Laboratory data

[experimental] Ho5Ni2Sb (I4/mcm, 32 atoms per cell): cell volume V = 763 Å³
[experimental] Na5Fe3F14 (P42212, Z = 2, diffraction): cell volume V = 561 Å³
[experimental] Nb3Co2Si (eta (unfilled Ti2Ni type), Fd-3m, Z = 16): cell volume V = 1400 Å³
[experimental] KMgF3 (cubic perovskite, Pm-3m, Z = 1): cell volume V = 63 Å³
[experimental] NdBPt3 (P4mm, Z = 1, diffraction): cell volume V = 80 Å³
[experimental] PuFe2 (MgCu2 type, Fd-3m, 24 atoms per cell): cell volume V = 370 Å³
[experimental] Ti2Ni (Fd-3m, Z = 32, diffraction): cell volume V = 1430 Å³
[experimental] Pd2HfAl (L2_1, Fm-3m, Z = 4, polycrystal, powder XRD Rietveld): cell volume V = 258 Å³
[experimental] PbTe (rocksalt, Fm-3m, Z = 4, 300 K): cell volume V = 271 Å³
[experimental] BaCu2S2 (Pnma, Z = 4, diffraction): cell volume V = 390 Å³
[experimental] CsTlO2 (α-NaFeO2 type, R-3m, hexagonal axes, Z = 3): cell volume V = 207 Å³
[experimental] PuS (NaCl type, Fm-3m, 8 atoms per cell): cell volume V = 170 Å³
[experimental] TlClO3 (G0_7, R3m, hexagonal axes, Z = 3): cell volume V = 259 Å³
[experimental] NiAl2O4 (spinel, Fd-3m, 56 atoms per cell): cell volume V = 521 Å³
[experimental] AlAgTe2 (I-42d, 16 atoms per cell, diffraction): cell volume V = 469 Å³
[experimental] Ta2B (C16, I4/mcm, 12 atoms per cell): cell volume V = 163 Å³
[experimental] C60 (rhombohedral polymerised (pC60), R-3m, Z = 3, 298 K, hexagonal axes; pressure-polymerised at 5 GPa, 773-1073 K, measured after recovery to ambient): cell volume V = 1810 Å³
[experimental] MoPbSeO6 (P-1, 36 atoms per cell, 200 K, diffraction): cell volume V = 523 Å³
[experimental] Mg14Ge5O24 (Pbam, 86 atoms per cell, diffraction): cell volume V = 884 Å³
[experimental] KFeH2S2O9 (P21/m, Z = 2, diffraction): cell volume V = 358 Å³
[experimental] FeH12N3F6 (P212121, 88 atoms per cell, diffraction): cell volume V = 756 Å³
[experimental] C2H6OSe (P-1, 20 atoms per cell, 173 K, diffraction): cell volume V = 201 Å³
[experimental] WRh3 (MgCd3 type, P63/mmc, Z = 2, ordered by annealing at 1200 C, X-ray diffraction): cell volume V = 112 Å³
[experimental] Cu2MnAl (L21, Fm-3m, 16 atoms per cell, 298 K): cell volume V = 210 Å³